Within r2SCAN, Cs2HgO2 [I4/mmm] is found to have a V/N of 28.6 Å³ per atom. Experimentally, Cs2HgO2 (I4/mmm) has a volume of 27.46 Å³/atom (diffraction).
the lead zirconium oxide PbZrO₃ [R3c, rhombohedral] was studied in r2SCAN+rVV10, where its V/N equals 14.3 Å³ per atom. When PbZrO3 (Pbam) is measured, the volume is 14.25 Å³/atom (300 K, diffraction).
rock-salt NaCl [Fm-3m, cubic] (-1.5% biaxial strain in the (001) plane) was studied in PBEsol, where its V/N equals 21.3 Å³ per atom. Experimentally, unstrained NaCl (Fm-3m) has a volume of 21.99 Å³/atom (293 K, diffraction).
Cd₄TeS₃ [Cm, monoclinic] was studied in PET-OMAD-S (machine-learned potential), where its V/N equals 26.9 Å³ per atom.
PbBiO2Br [P4mm] was studied in r2SCAN, where its V/N equals 24.8 Å³ per atom.
AuBrCl₂ [C2/m, monoclinic] was studied in rev-vdW-DF2, where its V/N equals 28.4 Å³ per atom.
Cs2AgCoCl6 [Fm-3m] was studied in r2SCAN, where its V/N equals 26.0 Å³ per atom.
Within r2SCAN, Cd2GeO4 [Cmcm] is found to have a V/N of 13.3 Å³ per atom. Measurements on Cd2GeO4 (Pnma) find a volume of 13.54 Å³/atom (diffraction).
Within r2SCAN+rVV10, Ba2Sb2O5 [P21/c] is found to have a V/N of 17.5 Å³ per atom.
Within rev-vdW-DF2, Pt3TeBr4Cl2 [Pm] is found to have a V/N of 27.7 Å³ per atom.
Within r2SCAN, Sc₄CS₂ [Cmmm, orthorhombic] is found to have a V/N of 18.4 Å³ per atom.
the strontium europium tin sulfide Sr₂EuSnS₄ [P2/m, monoclinic] was studied in r2SCAN, where its V/N equals 26.6 Å³ per atom.
U2BC2 [Cmcm] was studied in r2SCAN, where its V/N equals 13.8 Å³ per atom.
Sr₂C₇O₃I₂ [Amm2, orthorhombic] was studied in r2SCAN+rVV10, where its V/N equals 17.9 Å³ per atom.
Within r2SCAN, the scandium rhenium boride ScReB₄ [Cmmm, orthorhombic] is found to have a V/N of 9.6 Å³ per atom.
Within PET-OMAD-S (machine-learned potential), Li₂IBr [P4/mmm, tetragonal] is found to have a V/N of 23.0 Å³ per atom.